BaS2Y [R3m, rhombohedral]
functional: r²SCAN+rVV10
average partial charge on barium by Bader partitioning: 1.19 e
average partial charge on yttrium by Bader partitioning: 1.88 e
average partial charge on sulfur by Bader partitioning: -1.53 e

Co3Mn5 [P4/mmm, tetragonal]
functional: r2SCAN
mean E_vac for a set of vacancies: 1.76 eV

GeMg2Rh4Sn [P4/mmm, tetragonal]
functional: r2SCAN
volume-normalized absorption cross section of a small nanosphere in water (400–700 nm): 17 μm²/μm³
volume-normalized absorption cross section of a small nanosphere in water (700–1350 nm): 6.9 μm²/μm³

wurtzite GaAs [P63mc]
functional: QSGW with the vertex
lowest direct QP bandgap (QSGW incl. vertex correction): 1.57 eV
vertex-corrected QSGW band gap: 1.57 eV
experiment: GaAs (F-43m): band gap = 1.4 eV (300 K); GaAs (cubic, F-43m): band gap = 1.42 eV (direct)

Rb2MgF2I2 [I4/mmm]
functional: OFR2
remark: doubtful
hole effective mass (harmonic mean over directions): 0.960 m_e

AsBaPRu2 [I4mm, tetragonal]
functional: HSE12s
V/N: 20 A^3/atom

infinite-layer CuO2Sr, +0.8% biaxial strain in the (001) plane
functional: r2SCAN
length of lattice vector a: 3.937 Å
c-axis lattice parameter: 3.435 Å
mass density: 5.713 g cm⁻³
mean nearest-neighbor separation: 2.129 Å
minimum first-shell distance around Sr: 2.612 Å
longest Sr–neighbour distance in the first coordination sphere: 2.612 Å
experiment: unstrained CuO2Sr (Cmcm): density = 5.32 g/cm³ (single crystal, X-ray density); unstrained CuO2Sr (tetragonal, P4/mmm): a = 3.93, c = 3.43 Å

F6HfMn [Fm-3m, cubic]
functional: PET-OMat-S (machine-learned potential)
V/N: 18 A^3/atom

EuH6IrRb [F-43m, cubic]
functional: r²SCAN shifted to the HSE06 gap
n(0): 1.90
high-frequency dielectric constant ε_∞: 3.60
n(589 nm): 1.96
energy at which direct absorption first reaches 1 per micrometre: 2.75 eV
computed absorption onset energy minus bandgap: 0.02 eV
energy at which direct absorption first reaches 10 per micrometre: 4.28 eV

ZrSHCl [R3m], neutral Zr vacancy, 28-atom cell
functional: LDA
total magnetization of the cell: 0.038 μ_B
largest on-site spin moment: 0.002 μ_B

Ba2CuSn2Zn [P-6m2, hexagonal]
functional: r2SCAN
CIELAB lightness: 70
redness (a*): 15
colour coordinate b*: 17
C* value in CIELAB color space: 23

HfNiPtZn [I-4m2, tetragonal]
functional: r2SCAN
volume-normalized absorption cross section of a small nanosphere in water (400–700 nm): 13 μm²/μm³
volume-normalized absorption cross section of a small nanosphere in water (700–1350 nm): 4.3 μm²/μm³

Li2PtO3 [C2/m]
functional: HSE06
computed direct gap E_g,dir: 3.811 eV
experiment: band gap = 2.3 eV (UV-visible reflectance)

Mg4Mn6O15Rb [Im-3m, cubic]
functional: HSE06
size of the largest magnetic moment inside any manganese atomic sphere: 3.09 μ_B

MgPd9Zr2 [P4/mmm, tetragonal]
functional: r2SCAN
interband ε_2 at 3 eV: 16
interband ε_2 at 5 eV: 7.9

Lu2MoO6 [I4_1/acd, tetragonal]
functional: r2SCAN
remark: has imaginary modes; without LO-TO splitting
top zone-centre optical mode: 911 1/cm

B2CoO6Si [R-3, rhombohedral]
functional: r²SCAN+U
Co RMS displacement per axis at 0 K: 0.039 Å
Si RMS displacement per axis at 0 K: 0.039 Å
B RMS displacement per axis at 0 K: 0.049 Å
O RMS displacement per axis at 0 K: 0.048 Å

Fe2Pd8Pt [Immm, orthorhombic]
functional: r2SCAN
V/N: 15 A^3/atom

Sr(H2PO2)2 [C2/c]
functional: r²SCAN+rVV10
single-crystal elastic constant C11: 20.2 GPa
single-crystal elastic constant C12: 13.1 GPa
single-crystal elastic constant C13: 10.2 GPa
single-crystal elastic constant C22: 69.7 GPa
single-crystal elastic constant C23: 23.8 GPa
single-crystal elastic constant C33: 68.0 GPa

Ag2O7S2 [P-1, triclinic], electrons
functional: r²SCAN with spin–orbit coupling
Seebeck coefficient (1e+18 cm⁻³ doping, 600 K): -496 μV K⁻¹
Seebeck coefficient (1e+19 cm⁻³ doping, 600 K): -300 μV K⁻¹
Seebeck coefficient (1e+20 cm⁻³ doping, 600 K): -125 μV K⁻¹

La2RuCu [Amm2]
functional: r2SCAN
size of the Cu NMR quadrupolar coupling C_Q: 25.3 MHz
highest nuclear quadrupole resonance frequency of copper: 13.8 MHz

Cu4F12KLi3 [C2/m, monoclinic]
functional: r²SCAN+U
d_NN(Cu–F): 1.88 Å
d_NN(Li–F): 1.95 Å
d_NN(K–F): 2.68 Å

AsCsF2O [P2_12_12_1, orthorhombic]
functional: HSE06
computed E_g: 5.4 eV

La6SbSe3S2 [C2/m]
functional: r²SCAN+rVV10
shear modulus of elasticity: 38.5 GPa
Young's modulus: 98.4 GPa
lateral contraction ratio ν: 0.28
mass density: 6.15 g cm⁻³
bulk modulus −V(∂P/∂V): 74.1 GPa
universal anisotropy factor A_U: 2.3